Computed values

| compound | space group | system | method | remark | result | lab value |
|---|---|---|---|---|---|---|
| Zr₆C₂NSe₃ | #12 | - | r2SCAN | - | electrons per atom (filled shells, Zr 4d) 2.8; band centre from the Fermi level (filled shells, Zr 4d) -3.43 eV; electrons per atom (filled shells, C 2p) 3.3; band centre from the Fermi level (filled shells, C 2p) -3.77 eV; electrons per atom (filled shells, N 2p) 4.1; band centre from the Fermi level (filled shells, N 2p) -5.22 eV | - |
| C₁₂H₁₅NO₅ | #4 | - | r²SCAN+rVV10 | - | shear modulus 5.6 GPa; Young's modulus 14.9 GPa; Poisson ratio 0.33; density 1.55 g/cm³; hydrostatic bulk modulus 13.9 GPa; universal anisotropy index 16 | - |
| TaIr on GaN(0001) | - | - | r2SCAN | - | interface energy 1.96 J/m² | - |
| Pd₄Ge | #2 | point defect Nᵢ | r2SCAN | - | binding energy of one added N atom -2.01 eV; volume that one added N atom takes up 9.3 Å³; change of the cell's net moment with one N atom added 0.00 μB | - |
| Ti₂WP₂ | #127 | - | HSE06 | - | elastic constant C33 316.9 GPa; elastic constant C44 131.5 GPa; Poisson's ratio (Hill average) 0.251; longitudinal speed of sound in a polycrystal 6.657 km/s; transverse speed of sound in a polycrystal 3.837 km/s; elastic Debye temperature 528.2 K | - |
| HgIn₄As₄Se | #160 | point defect Sn_In, at (0, 0, 0.4), Wyckoff 3a | HSE06 | - | transition level above valence band (+1/0) 0.30 eV; transition level below conduction band (+1/0) 0.00 eV | - |
| CrWO₄ | #65 | - | r²SCAN+U | - | elastic constant (C44) 117 GPa; elastic constant (C55) 152 GPa; elastic constant (C66) 52.6 GPa | - |
| In₂HfF₆ | #164 | - | r2SCAN | - | density 4.56 g/cm³; cohesive energy 4.90 eV/atom | - |
| K3FeCl5 | I422 | - | r²SCAN+U+rVV10 | - | magnetic moment 0.0 μB per atom | - |
| Ag₆Au₅Zn | #71 | - | r2SCAN | - | field gradient Vzz (Zn) 2.30 ×10²¹ V/m²; field gradient's asymmetry (Zn) 0.33; quadrupole coupling size (Zn) 6.79 MHz; highest NQR line (Zn) 2.00 MHz | - |
| Y₂ScAs₂ | #127 | - | r2SCAN | - | site moments (Y) 0.09 μB; site moments (Sc) 0.21 μB | - |
| Na₃PbCl₆ | #148 | - | r²SCAN+rVV10 | - | field gradient Vzz (Na) -0.79 ×10²¹ V/m²; field gradient's asymmetry (Na) 0.84; quadrupole coupling size (Na) 1.98 MHz; highest NQR line (Na) 1.10 MHz | - |
| NaMoSi₂O₆ | #15 | - | r²SCAN+U | - | electrons per atom (filled shells, Mo 4d) 4.0; band centre from the valence band top (filled shells, Mo 4d) -2.80 eV; electrons per atom (filled shells, Si 3p) 0.9; band centre from the valence band top (filled shells, Si 3p) -5.92 eV; electrons per atom (filled shells, O 2p) 5.1; band centre from the valence band top (filled shells, O 2p) -4.24 eV | - |
| Ag₅F₆ | #12 | - | r2SCAN | - | plasma frequency 1.72 eV; rms Fermi velocity 2.40 ×10⁵ m/s; resistivity times mean free path 41.3 ×10⁻¹⁶ Ω m²; lowest plasma frequency 0.25 eV; highest plasma frequency 2.56 eV; resistivity times mean free path along best axis 18.8 ×10⁻¹⁶ Ω m² | - |
| Am₂Ge₂O₇ | #227 | - | r2SCAN | - | effective density of valence states at 300 K 1.6e+21 per cm³; distance to the next valence band of its spin 0.00 eV; distance to the valence top of the other spin 2.85 eV | - |
| NdPdBi | #216 | - | r²SCAN+rVV10 | - | electron density of states mass 2.1 m_e; effective density of conduction states at 300 K 7.9e+19 per cm³; distance to the next conduction band 1.79 eV; hole mass 0.22 m_e; hole density of states mass 0.61 m_e; effective density of valence states at 300 K 1.2e+19 per cm³ | - |
| Al₂SiS | #122 | - | r²SCAN+SOC | - | undoped Seebeck coefficient (a, 900 K) -437 μV/K; undoped Seebeck coefficient (c, 900 K) -350 μV/K | - |
| Sb2Te3 | R-3c | +1% uniaxial strain along [1-100] | r2SCAN | - | volume 36 Å³ per atom | unstrained Sb2Te3 (R-3m): volume = 31.97 Å³/atom (302 K, diffraction) |
| Ba6BiAs2P | P21/c | - | r²SCAN+rVV10 | - | mean Bader charge (Ba) 1.26 e; mean Bader charge (Bi) -1.83 e; mean Bader charge (As) -1.91 e; mean Bader charge (P) -1.94 e | - |
| RbBaNbS₄ | #11 | - | r²SCAN+rVV10 | - | mean Bader basin volume (Rb) 28.7 Å³; mean Bader basin volume (Ba) 27.1 Å³; mean Bader basin volume (Nb) 14.1 Å³; mean Bader basin volume (S) 36.0 Å³ | - |
| MoS₂(0001) [R3m]/Lu₂Si₂O₇(110) [C2/m] | - | - | r²SCAN+rVV10 with HSE06 band edges | - | valence offset (film less substrate) 2.47 eV; conduction offset (film less substrate) -2.84 eV | - |
| barium metagermanate | #15 | - | r2SCAN | - | bulk over shear modulus 3.17; longitudinal sound speed 4.46 km/s; transverse sound speed 2.10 km/s; mean sound speed 2.37 km/s; Debye temperature 277 K; minimum lattice thermal conductivity 0.74 W/(m K) | - |
| BaSrAgBi | F-43m | +4.5% biaxial strain in the (111) plane, other dimensions held | PET-OMAD-S (machine-learned potential) | without LO-TO splitting | highest zone-center phonon 93 cm⁻¹ | - |
| amorphous Ti0.7Ta0.3O2.15 on 4H-SiC | - | - | r²SCAN with hybrid band edges | a learned potential made the glass; this method failed a lab check: barrier for electrons | electron barrier -0.268 eV | - |
| Ba₂CoAl | #160 | - | PBEsol | - | formation energy 0.0 eV per atom | - |
| Sr2MgMoO6 | Fm-3m | - | r2SCAN | - | volume 12 Å³ per atom | Sr2MgMoO6 (P-1): volume = 12.27 Å³/atom (diffraction) |
| Sc₄GeSe₃ | #139 | - | r2SCAN | - | resistivity times mean free path along worst axis 22.1 ×10⁻¹⁶ Ω m² | - |
| Mn₂Al | #139 | - | r2SCAN | - | field gradient Vzz (Mn) 3.06 ×10²¹ V/m²; field gradient's asymmetry (Mn) 0.00; quadrupole coupling size (Mn) 24.4 MHz; highest NQR line (Mn) 7.32 MHz; field gradient Vzz (Al) -0.52 ×10²¹ V/m²; field gradient's asymmetry (Al) 0.00 | - |
| C₂H₇NS | #9 | - | HSE06 | - | theoretical least direct gap 4.91 eV; theoretical band gap with spin-orbit coupling 4.86 eV | - |
| HgCdSe₂ | #8 | - | r²SCAN+rVV10 | - | hole mass (along b) 0.80 m_e; hole mass (at 5° from c) 0.93 m_e; hole mass (at 5° from the normal to the bc plane) 1.3 m_e | - |
| Zn5In2Te8 | I-4m2 | - | r²SCAN and r²SCAN+rVV10 | - | highest polar longitudinal frequency 215 cm-1 | - |
| Ag host with Ge solute at T = 650 K | - | - | r2SCAN | - | free energy of segregation to grain boundaries -0.229 eV; segregation energy at the deepest site -0.431 eV; volume added per dissolved atom 0.09 Å³ | - |